Computed values

- KVCl6 (space group F-43m), -2% uniaxial strain along [111]: hybrid DFT (HSE06) mean atomic volume 30.1 Å³ per atom
- V₂Fr₃Br₉ (space group #194): r2SCAN+U+rVV10 mean atomic volume 33.7 Å³ per atom
- fairfieldite (Ca₂Mn(PO₄)₂·2H₂O): r2SCAN+U mean atomic volume 10.1 Å³ per atom
- H₈P₂ClF (space group #216): DFT (r2SCAN) mean atomic volume 11.0 Å³ per atom
- TiZr₂N₄ (space group #36): DFT (r2SCAN) mean atomic volume 11.3 Å³ per atom
- Ni₄ZrHfSi₄ (space group #65): DFT (PBEsol) mean atomic volume 13.3 Å³ per atom
- GaNiPtLa (space group #160): HISS+SOC mean atomic volume 19.6 Å³ per atom
- Sr2MgTeO6 (space group C2/m): DFT (r2SCAN) mean atomic volume 12.4 Å³ per atom
- AsPO₅ (space group #19): DFT (r2SCAN) mean atomic volume 11.3 Å³ per atom [experiment: volume 11.14 Å³/atom (diffraction)]
- 3R-niobium disulfide: r2SCAN+rVV10 mean atomic volume 19.7 Å³ per atom
- Bi₂AsSe₂ (space group #12): PET-OMAD-S+D3(BJ) (machine-learned potential) mean atomic volume 25.0 Å³ per atom
- Fe2GaC (space group P-6m2), -2% biaxial strain in the (10-10) plane: DFT (PBEsol) mean atomic volume 10.1 Å³ per atom
- Sc₃MgO (space group #47): DFT (PBEsol) mean atomic volume 18.1 Å³ per atom
- AgCa₂P (space group #11): DFT (r2SCAN) mean atomic volume 24.0 Å³ per atom
- Sr3MoO6 (space group P21/c), -2% biaxial strain in the (100) plane: DFT (PBEsol) mean atomic volume 14.3 Å³ per atom
- Ca₄AsSeSCl (space group #119), -0.5% uniaxial strain along [100]: DFT (r2SCAN) mean atomic volume 25.1 Å³ per atom
- Ag₄ZrAs₃ (space group #139): r2SCAN+rVV10 mean atomic volume 19.8 Å³ per atom
- Fe₃MnSi₂ (space group #164): DFT (r2SCAN) mean atomic volume 10.6 Å³ per atom
- SnIn₁₅CdAg₁₅Se₁₆S₁₆ (space group #5), no spin: HSEsol mean atomic volume 25.6 Å³ per atom
- ZnCdMgSe₂S (space group #1): SevenNet-l3i5 (machine-learned potential) mean atomic volume 25.5 Å³ per atom
- half-Heusler RhZrSb, +1% biaxial strain in the (110) plane: PET-MAD-S 1.6 (machine-learned potential) mean atomic volume 21.0 Å³ per atom
- C18H19I2FeN6O3S2 (space group Cc): rVV10 mean atomic volume 11.6 Å³ per atom
- ScYLa₂ (space group #47): DFT (r2SCAN) mean atomic volume 32.9 Å³ per atom
- AgPb2Cl6 (space group P42/mnm): r2SCAN+rVV10 mean atomic volume 29.1 Å³ per atom
- Ag₃CuTi₄Zr₄ (space group #107): DFT (r2SCAN) mean atomic volume 18.7 Å³ per atom
- FeS₆F₂ (space group #2), spins alternating (010) planes: r2SCAN+rVV10 mean atomic volume 18.3 Å³ per atom
- Rh₂La₃CaSi₆ (space group #191): DFT (r2SCAN) mean atomic volume 21.4 Å³ per atom
- NbIn₂Br₆ (space group #12): MACE-MPA-0 (machine-learned potential) mean atomic volume 34.4 Å³ per atom
- AlCa₂Sr (space group #123): HSE12s mean atomic volume 37.7 Å³ per atom
- inverse perovskite InTi₃C: DFT (r2SCAN) mean atomic volume 15.2 Å³ per atom
- GaAl5As6 (space group C222): DFT (r2SCAN) mean atomic volume 22.9 Å³ per atom
- Bi₂Zn₂RbCs (space group #99): r2SCAN+SOC mean atomic volume 35.2 Å³ per atom